DFT results

Within PBEsol, AlSiP (Cm, monoclinic) is found to have a theoretical band gap of 0.99 eV.
Within LAK, stannite-type Cu2CdSnSe4 (-1.2% biaxial strain in the (100) plane) is found to have a theoretical smallest direct gap of 0.203 eV. Experiment gives unstrained Cu2CdSnSe4 (I-42m) a band gap of 0.9 eV.
Within r²SCAN+rVV10, Sb2Te3 (Pnma, orthorhombic) is found to have a net moment of 0.00 μB per atom.
Within r²SCAN, YScPtAu (P4mm, tetragonal) is found to have a permittivity at 633 nm (ε1) of -3.8 and a permittivity at 633 nm (ε2) of 6.7.
a film of BaMg2P2(10-11) on ZnTe(100) was studied in r²SCAN+rVV10 with HSE06 band edges, where its valence offset (film less substrate) equals -0.284 eV and its conduction offset (film less substrate) equals -0.561 eV.
Within r²SCAN, CaZrFe4Si4 (P4/mmm, tetragonal) is found to have a quadrupole coupling size (Zr) of 8.61 MHz, a highest NQR line (Zr) of 2.58 MHz, a field gradient Vzz (Fe) of 0.52 ×10²¹ V/m² and a field gradient's asymmetry (Fe) of 0.08.
O-site N (N_{O}) in BaTa2O6 (P-31m, trigonal) was studied in HSE06, where its transition level above valence band (+3/+2) equals 0.37 eV, its transition level below conduction band (+3/+2) equals 5.56 eV, its transition level above valence band (+2/+1) equals 1.67 eV, its transition level below conduction band (+2/+1) equals 4.26 eV, its transition level above valence band (+1/-1) equals 1.87 eV and its transition level below conduction band (+1/-1) equals 4.06 eV.
PtAuBi4 (P21/c, monoclinic) was studied in r²SCAN+rVV10, where its nearest neighbours (Pt–Bi) equals 2.77 Å and its nearest neighbours (Au–Bi) equals 2.85 Å.
YMgSn2 (I-42m) was studied in r²SCAN, where its shear modulus equals 42 GPa and its Young's modulus equals 103 GPa.
Mn on Sc's site in YSc3O6 (Ia-3) was studied in HSE06, where its zero phonon line (electron capture at charge 0) equals 2.88 eV, its relaxation energy (electron capture at charge 0) equals 1.62 eV, its mean phonon energy (electron capture at charge 0) equals 69 meV, its lower bound on the Huang Rhys factor (electron capture at charge 0) equals 23.5, its classical barrier to nonradiative capture (electron capture at charge 0) equals 0.25 eV and its emission peak if radiative (electron capture at charge 0) equals 1.26 eV.
Within r²SCAN+U, K3Sc2MoO6 (C2/m) is found to have a hole mass (along b) of 2.8 m_e and a hole mass (along a) of 2.9 m_e.
Sc5CSe5 (C2/m, monoclinic) was studied in r²SCAN, where its states at the Fermi level equals 0.26 per eV per atom.
Within r²SCAN, Co3Al2Ge2 (Immm) (+1% biaxial strain in the (100) plane, other dimensions held) (remark: without LO-TO splitting) is found to have a top optical phonon of 372 cm⁻¹.
CoB (P63/mmc, hexagonal) was studied in MACE-MPA-0 (machine-learned potential), where its volume equals 8.2 Å³ per atom. Experiment gives CoB (Pnma) a volume of 7.86 Å³/atom (diffraction).
the 6H-perovskite Ba3ZnRu2O9(10-10) surface (top layer half a layer of Ba2Zn2, then O, from the bulk band edges) was studied in HSE06, where its surface ionization energy equals 5.22 eV.
Within r²SCAN+rVV10 shifted to the HSE06 gap, RbHfH2Cl8 (P-1, triclinic) is found to have a refractive index at long wavelengths of 1.81, an electronic permittivity of 3.27, a refractive index at 589 nm of 2.06, a birefringence at long wavelengths of 0.348, a birefringence at 589 nm of 0.851 and an onset of direct absorption at 1 per μm of 1.96 eV.
Within r²SCAN+U+rVV10, CsSnVBr6 (P312, trigonal) is found to have a quadrupole coupling size (Br) of 157 MHz and a highest NQR line (Br) of 85.6 MHz.
Ac2Lu2Te3S3 (Cm, monoclinic) was studied in r²SCAN, where its volume equals 29.6 Å³ per atom.
Within r²SCAN, Y6ZnS4 (Cmcm) is found to have a net moment of 0.00 μB per atom.
ordered AlAs0.25Sb0.75 (P3m1, trigonal) was studied in PBEsol (remark: without LO-TO splitting), where its top optical phonon equals 351 cm⁻¹.
The (0001) surface of BaCaZn2Ge2 (P-3m1) (ending in half a plane of Ba over Ge) was studied in r²SCAN, where its surface energy equals 0.83 J/m².
Within r²SCAN, BeZn3Se4 (Pm, monoclinic) (+2.4% biaxial strain in the (010) plane) is found to have a lowest optical phonon at the zone centre (negative if imaginary) of 59.92 cm⁻¹, a mean electronic relative permittivity of 6.144 and a long-wavelength refractive index (mean over directions) of 2.479.
The neutral Sn vacancy (V_{Sn}) in β-NaFeO2-type MgSnN2 (Sn-rich) was studied in r²SCAN, where its change of net moment equals 0.0 μB.
Ca4H6BrCl (C2/m, monoclinic) (+1.5% biaxial strain in the (010) plane, other dimensions held) was studied in PBEsol, where its static permittivity equals 15.0.